RuB2 [Pmmn] by PBEsol+DMFT => Sommerfeld coefficient γ 1.473 mJ/(mol K²) [experimental value: Sommerfeld coefficient = 1.65 mJ/(mol K²) (from 0.085 to 3 K, from the heat capacity, on a polycrystal)]
GaTaTiC [P-3m1], ε_biax = +3% in the (0001) plane by PBEsol+DMFT => Sommerfeld coefficient γ 3.860 mJ/(mol K²)
Co4WTa [P6_3mc] by PBEsol+DMFT => Sommerfeld coefficient γ 27.726 mJ/(mol K²)
Cr3Hf3AsP2 [P-62m] by PBEsol+DMFT => Sommerfeld coefficient γ 20.790 mJ/(mol K²)
Ta3NbFe4Co4Ga4 [P-43m], -3% biaxial strain in the (111) plane by PBEsol+DMFT => Sommerfeld coefficient γ 85.39 mJ/(mol K²)
TiMoCo3Al3 [P-4m2] by PBEsol+DMFT => Sommerfeld coefficient γ 17.520 mJ/(mol K²)
CoIrZr [Imma] by PBEsol+DMFT => Sommerfeld coefficient γ 11.034 mJ/(mol K²)
Al4V2Y (101) [I4/mmm], 12.3 Å thick layer by PBEsol+DMFT => Sommerfeld coefficient γ 32.676 mJ/(mol K²)
Nb2CaKO6 [Cmmm], shear strain of +1.5% between the [010] and [001] directions by PBEsol+DMFT => Sommerfeld coefficient γ 6.26 mJ/(mol K²)
Co2Pd [P-62m] by PBEsol+DMFT => Sommerfeld coefficient γ 73.29 mJ/(mol K²)
Sc4FeZnAlGa [R3m] by PBEsol+DMFT => Sommerfeld coefficient γ 13.104 mJ/(mol K²)
VSn2PtS7Te [Cm] by PBEsol+DMFT => Sommerfeld coefficient γ 64.32 mJ/(mol K²)
CrP2 (chromium diphosphide) [C2/m] by PBEsol+DMFT => Sommerfeld coefficient γ 2.172 mJ/(mol K²)
WCo2Pt [P4/mmm] by PBEsol+DMFT => Sommerfeld coefficient γ 4.840 mJ/(mol K²)
In2Ti6N [P-3m1] by PBEsol+DMFT => Sommerfeld coefficient γ 38.736 mJ/(mol K²)
RuN2 [Pnnm] by PBEsol+DMFT => Sommerfeld coefficient γ 3.897 mJ/(mol K²)
Au4Nb (10-11) [R-3m], 10.0 Å thick layer by PBEsol+DMFT => Sommerfeld coefficient γ 4.950 mJ/(mol K²)
CuBaSO6 [P312] by PBEsol+DMFT => Sommerfeld coefficient γ 13.104 mJ/(mol K²)
PtRu2Y3 [P4/mmm] by PBEsol+DMFT => Sommerfeld coefficient γ 5.928 mJ/(mol K²)
Al5NiPt2Co2 [Amm2], ε_[010] = -1.2%, uniaxial by PBEsol+DMFT => Sommerfeld coefficient γ 19.75 mJ/(mol K²)
TiWMoCo [Imm2], -0.5% uniaxial strain along [010] by PBEsol+DMFT => Sommerfeld coefficient γ 14.868 mJ/(mol K²)
Fe3GaGe2 [P6/mmm] by PBEsol+DMFT => Sommerfeld coefficient γ 112.98 mJ/(mol K²)
Al2Cu2ZnS6 [P1] by PBEsol+DMFT => Sommerfeld coefficient γ 16.47 mJ/(mol K²)
MoReSn2S8 [P3m1] by PBEsol+DMFT => Sommerfeld coefficient γ 6.24 mJ/(mol K²)
Ga4NiCo2Ir (11-20) [R-3m], 4.1 Å thick layer by PBEsol+DMFT => Sommerfeld coefficient γ 43.248 mJ/(mol K²)
Al9Mo2Nb [Fmmm] by PBEsol+DMFT => Sommerfeld coefficient γ 17.64 mJ/(mol K²)
FeLaCN [P4/nmm] by PBEsol+DMFT => Sommerfeld coefficient γ 4.936 mJ/(mol K²)
NiVBaAs2 [I-4m2] by PBEsol+DMFT => Sommerfeld coefficient γ 42.605 mJ/(mol K²)
ScV2 [P6/mmm] by PBEsol+DMFT => Sommerfeld coefficient γ 8.607 mJ/(mol K²)
NiSe (nickel monoselenide) [P4_2/mnm], (110) face, 9.1 Å thick layer by PBEsol+DMFT => Sommerfeld coefficient γ 15.364 mJ/(mol K²)
Ru2Cr (001) [C2/m], 6.0 Å thick layer by PBEsol+DMFT => Sommerfeld coefficient γ 27.120 mJ/(mol K²)
Ti4Si3Pt [Cmmm] by PBEsol+DMFT => Sommerfeld coefficient γ 16.208 mJ/(mol K²)